antiperovskite Mn3PdN (Pm-3m); DFT (PBE); computed energy gap 0.00 eV
Cd10SeSTe8 (#6); HSE06@PBE; computed energy gap 0.98 eV
ilmenite-type sodium metaniobate, start: r²SCAN; GW (G₀W₀@r2SCAN); computed energy gap 6.31 eV; vs lab value: NaNbO3 (orthorhombic perovskite, Pbcm): band gap = 3.45 eV
Ga2Hf (#141), (001) slab, 18.9 Å thick film; vdW-DF-C09; computed energy gap 0.00 eV
aluminium nitride; HSE06@PBE; computed energy gap 5.53 eV; vs lab value: band gap = 6.0 eV (direct)
tetragonal lithium metaborate, -0.75% equibiaxial strain in (001); HSE06@PBE; computed energy gap 9.17 eV; vs lab value: unstrained LiBO2 (P21/c): optical gap = 7.56 eV (vacuum-UV transmission cutoff)
Ca2BeCrN4 (I-4); HSE06 hybrid DFT; computed energy gap 2.58 eV
Zn4Ag2PtRh (#123); r2SCAN+rVV10; computed energy gap 0.00 eV
Cs3LiBSe4 (P-1); DFT (PBE); computed energy gap 1.69 eV
cupric molybdate-III; HSE06 hybrid DFT; computed energy gap 3.37 eV
KNbTe2 (P-6m2); HSE06 hybrid DFT; computed energy gap 0.98 eV
K3O2H (#161), start: HSE06; GW (G₀W₀@HSE06); computed energy gap 4.48 eV
Ca4Te3Se (#221); DFT (PBEsol); computed energy gap 1.42 eV
Li3Ge (#187); DFT (PBE); computed energy gap 0.00 eV
RhGaO3 (#161); HSE06 hybrid DFT; computed energy gap 3.30 eV
K3SnS3 (C2/m); r2SCAN+rVV10; computed energy gap 2.62 eV
SnSi3C4 (#215), at p = 4 GPa; GW (G₀W₀@PBE); computed energy gap 2.48 eV
lead monosulfide (#194); DFT-LDA; computed energy gap 0.00 eV; vs lab value: PbS (NaCl type, Fm-3m): band gap = 0.42 eV
ZnO (F-43m), at 3 GPa; GW (G₀W₀@PBE); computed energy gap 1.87 eV; vs lab value: ZnO (zinc blende, F-43m) at ambient pressure: band gap = 3.27 eV
Zn3BeSc2 (#166); r2SCAN meta-GGA; computed energy gap 0.00 eV
VMoTi2Si4 (#47); DFT (PBEsol); computed energy gap 0.00 eV
MgLi7N3 (#166); HSE06 hybrid DFT; computed energy gap 2.70 eV
lead(II) metasilicate (#14); HSE06 hybrid DFT; computed energy gap 4.47 eV
NbCuAg2Se4 (#111); HSE06 hybrid DFT; computed energy gap 2.02 eV